Calculated properties

An iron atom occupying a dysprosium lattice site in Dy<sub>3</sub>AgGeS<sub>7</sub> (P6<sub>3</sub>) was studied in r2SCAN with HSE06 band edges (remark: 4f levels left out), where its transition level above valence band (+2/+1) equals 0.24 eV, its transition level below conduction band (+2/+1) equals 2.68 eV, its transition level above valence band (+1/0) equals 0.28 eV, its transition level below conduction band (+1/0) equals 2.64 eV, its transition level above valence band (0/-1) equals 0.98 eV and its transition level below conduction band (0/-1) equals 1.95 eV.
Ag3Al5 (Cm) was studied in r2SCAN with the coupling to phonons, where its Sommerfeld coefficient γ in r2SCAN, with any correction for spin-orbit coupling equals 5.19 mJ/(mol K²).
Within r2SCAN+U shifted to the HSE06 gap, PbFe<sub>3</sub>(P<sub>2</sub>O<sub>7</sub>)<sub>2</sub> (P2<sub>1</sub>/c) is found to have an onset of direct absorption at 1 per μm of 4.50 eV, a calculated onset above band gap of 0.62 eV, an onset of direct absorption at 10 per μm of 6.00 eV, a direct absorption at 589 nm of 0.00 per μm and an efficiency of an ideal solar cell 0.5 μm thick by direct absorption of 0.0 %.
Within r2SCAN with HSE06 band edges, a nitrogen atom occupying an oxygen lattice site in SrBiO<sub>2</sub>Br (Cmcm) is found to have an emission width at 300 K (electron capture at charge 0) of 0.52 eV.
Within DFT (r2SCAN), La2Ti4O11 (C2/c) (at 600 K) is found to have a lattice thermal conductivity (a) of 1.5 W/(m K), a lattice thermal conductivity (b) of 2.0 W/(m K) and a lattice thermal conductivity (c) of 2.0 W/(m K).
Within DFT (r2SCAN), Fe<sub>4</sub>CoAl<sub>2</sub> (R-3m) is found to have a largest atomic moment of 2.69 μB, a magnetisation of 1.50 T, a size of the spin polarisation at Fermi level of 32 % and a lead of parallel spins over the best other order of 78 meV per magnetic atom.
Within DFT (r2SCAN), Zr<sub>3</sub>PtB<sub>3</sub> (C2/m) is found to have a volume of 14.0 Å³ per atom.
Ge<sub>3</sub>AsP<sub>2</sub> (C2/m) was studied in hybrid DFT (HSE06), where its calculated layer band gap equals 2.31 eV.
TaAu3 (P4/mmm) was studied in DFT (r2SCAN), where its field gradient Vzz (Ta) equals 11.3 ×10²¹ V/m², its field gradient's asymmetry (Ta) equals 0.00, its quadrupole coupling size (Ta) equals 868 MHz and its highest NQR line (Ta) equals 186 MHz.
LaIn<sub>2</sub>Pb (P4/mmm) was studied in DFT (r2SCAN), where its volume equals 28.1 Å³ per atom.
Ti<sub>9</sub>SnO<sub>20</sub> (C2/m) was studied in HSE06, with a core hole and no reference, where its mean O 1s binding energy with a core hole in HSE06 equals 526.74 eV.
Within GAM, zincblende beryllium telluride (uniaxial strain ∥ [110]: +1.2%) is found to have a calculated smallest direct gap of 3.133 eV. Experimentally, unstrained BeTe (F-43m) has a smallest direct gap of 4.2 eV.
α-stannous sulfide (Pnma) ((100) in-plane biaxial strain of -1%) was studied in DFT-PBEsol (remark: doubtful: it relaxed to a cell whose proportions differ from the given one's by over 8%), where its volume equals 23.2 Å³ per atom. In the lab, unstrained SnS (Pnma) shows a volume of 24.19 Å³/atom (diffraction).
The (100) surface of ScMnSi (P4/nmm) (9.4 Å film) was studied in DFT (r2SCAN) (remark: doubtful), where its work function equals 3.79 eV.
Within r2SCAN+rVV10, Sc<sub>6</sub>GaTe<sub>5</sub> (C2/m) is found to have a permittivity at 633 nm (ε1) of 3.6 and a permittivity at 633 nm (ε2) of 9.8.
Within DFT (r2SCAN), CuInGa (P42/mmc) is found to have a permittivity at 633 nm (ε1) of -19 and a permittivity at 633 nm (ε2) of 31.
Within DFT (r2SCAN), BaSrSi<sub>2</sub> (Amm2) is found to have a formation energy of -0.53 eV per atom.
Within r2SCAN+rVV10, a P6<sub>3</sub>/mmc La (0001)/I4/mmm Sr<sub>4</sub>P<sub>2</sub>O (001) stack is found to have a shortest distance across of 2.93 Å and an interface dipole of 1.34 eV.
Ca<sub>2</sub>Pb<sub>3</sub>O<sub>8</sub> (C2/m) was studied in DFT-PBEsol, where its lowest optical phonon at the zone centre (negative if imaginary) equals 72.47 cm⁻¹, its mean electronic relative permittivity equals 4.673 and its long-wavelength refractive index (mean over directions) equals 2.162.
Within DFT (r2SCAN), Ca<sub>10</sub>(O<sub>2</sub>)(PO<sub>4</sub>)<sub>6</sub> (P-3) is found to have a bulk modulus of 96 GPa.
Within DFT (r2SCAN), Fe3GaGe2 (P6/mmm) is found to have a share of the positive part of the expansion at 300 K that modes with a negative Grüneisen parameter cancel, by r2SCAN of 0.00 %, a mean linear thermal expansion at 300 K in the full quasi-harmonic approximation by r2SCAN of 12.0 10⁻⁶/K and a product of Young's modulus and the square of r2SCAN's mean linear expansion at 300 K of 24.8 J/(m³ K²).
Within hybrid DFT (HSE06), Pb<sub>2</sub>PtPuO<sub>6</sub> (C2/m) is found to have a calculated least direct gap of 1.50 eV.
A magnesium atom occupying an aluminum lattice site in Ba<sub>3</sub>Al(BO<sub>3</sub>)<sub>3</sub> (R-3) (at (0, 0, 0), Wyckoff 3a) was studied in r2SCAN with HSE06 band edges (remark: further charges may be stable), where its transition level above valence band (0/-1) equals 1.23 eV and its transition level below conduction band (0/-1) equals 5.11 eV.
gallium bismide (GaBi) (C2/m) was studied in r2SCAN+rVV10, where its nearest neighbours (Ga–Ga) equals 2.75 Å and its nearest neighbours (Ga–Bi) equals 3.01 Å.
Within r2SCAN+DMFT at 600 K with a fixed double counting, ScTi7Fe8 (Pm-3m) (double counting: fixed, bands: r2scan, kelvin: 600) is found to have a magnetic ions' share of the states at the poorer edge of the gap by DMFT, taken as 0 if there is no gap or a wide band sets it of 0.00 %.
Within DFT (LDA), Hf<sub>2</sub>CoMg (F-43m) is found to have a volume of 16.7 Å³ per atom.
CoNi<sub>14</sub>Ru (Amm2) was studied in DFT (r2SCAN), where its resistivity times mean free path along worst axis equals 12.1 ×10⁻¹⁶ Ω m² and its spin polarisation of current equals 36 %.
NiIr3 (I4/mmm) was studied in DFT (r2SCAN), where its root-mean-square Fermi velocity equals 4.66 10⁵ m/s, its plasma frequency along a equals 7.13 eV, its plasma frequency along b equals 7.13 eV and its plasma frequency along c equals 4.69 eV.
Within HSE06+BSE, gamma-trisilicon tetranitride (uniaxial strain ∥ [110]: +1.6%, transverse dimensions constant) is found to have a refractive index at 589 nm with excitons of 2.276. Experimentally, unstrained Si3N4 (amorphous) has a refractive index of 2.05 (298 K).
Within r2SCAN+U, Co<sub>3</sub>Sn(PO<sub>4</sub>)<sub>4</sub> (Pm) is found to have a nearest neighbours (P–O) of 1.49 Å, a nearest neighbours (Co–O) of 1.85 Å and a nearest neighbours (Sn–O) of 2.00 Å.
Sc2Ni4Zn5 (Fmmm) was studied in DFT (r2SCAN), where its calculated band gap equals 0.00 eV.
Within DFT (r2SCAN), YIn4N5 (Cmc21) is found to have a formation energy of -0.42 eV per atom.